DFT results

With r²SCAN, we obtain for Cu2Na2TeO6 (C2/m, No. 12) a first-neighbor distance r(Te–O) of 1.92 Å, a first-neighbor distance r(Cu–O) of 1.97 Å and a first-neighbor distance r(Na–O) of 2.29 Å.
Calculations on TiSiC2 (R3m, No. 160) with HSE yield a calculated band gap of 2.09 eV.
Calculations on Ti2V5Mo4 (C2/m) with r²SCAN yield an imaginary part of the dielectric constant due to interband transitions at 0.5 eV of 116, an imaginary part of the dielectric constant due to interband transitions at 0.75 eV of 63, an imaginary part of the dielectric constant due to interband transitions at 1 eV of 42, an imaginary part of the dielectric constant due to interband transitions at 1.25 eV of 34, an imaginary part of the dielectric constant due to interband transitions at 1.5 eV of 30 and an imaginary part of the dielectric constant due to interband transitions at 2 eV of 28.
With r²SCAN shifted to the HSE06 gap, we obtain for the barium iridium tantalum oxide Ba4Ir3TaO12 (R-3m, No. 166) a calculated E_onset − Eg of 0.42 eV, a photon energy at which the direct absorption coefficient reaches 10 μm⁻¹ of 2.01 eV and a maximum theoretical PV efficiency for a 0.5-micrometer-thick absorber (direct absorption only) of 19.4 %.
With r²SCAN, we obtain for ZnLi2GeS4 (Pc, No. 7) a maximum longitudinal piezoelectric modulus e of 0.23 C/m2, a largest longitudinal piezoelectric modulus d of 4.2 pC/N, a max. piezo charge constant d (shear mode) of 7.6 pC/N, a magnitude of the hydrostatic piezoelectric strain constant of 0.8 pC/N, a highest longitudinal piezoelectric coefficient g of 62.3 mV m/N and a max. thickness-mode k² of 0.9 %.
With PET-MAD, harmonic, on a structure that the potential relaxed and DFT didn't, we obtain for calomel (HgCl) (remark: without LO-TO splitting) an ω_max(Γ) of 268 cm⁻¹. In the lab, it shows a highest zone-centre phonon of 275 cm⁻¹ (Raman scattering).
With r²SCAN, we obtain for Y5Rh4Sn intermetallic (P4/mmm, No. 123) a density of electronic states at εF of 0.37 per eV per atom.
With r²SCAN, we obtain for Bi2Ag2S3Cl2 (P-1, No. 2) an E above hull of 0.0 meV per atom, a cohesive energy (E_coh) of 3.00 eV/atom, a mass per unit volume of 6.06 g/cc and a DFT+SOC formation energy of -0.511 eV/atom.